DFT results

## corundum-type vanadium trioxide in R$\bar{3}$c, no. 167, magnesium at the vanadium position, 25% Mg-doped
rVV10 results
electronic density of states near the Fermi level (within about 0.4 eV): 0.610 states/eV per atom
spin polarisation in the vicinity of the Fermi level: 87.54 %
net spin magnetic moment per cell: 4.995 μ_B
maximum local spin moment: 1.620 μ_B

## Cs$_{2}$ThCl$_{6}$ in P$\bar{3}$m1, no. 164
r2SCAN+rVV10 results
ΔE$_{f}$: -2.6 eV atom⁻¹
lab value: formation enthalpy -2128 kJ/mol (298 K, solution calorimetry in hydrochloric acid)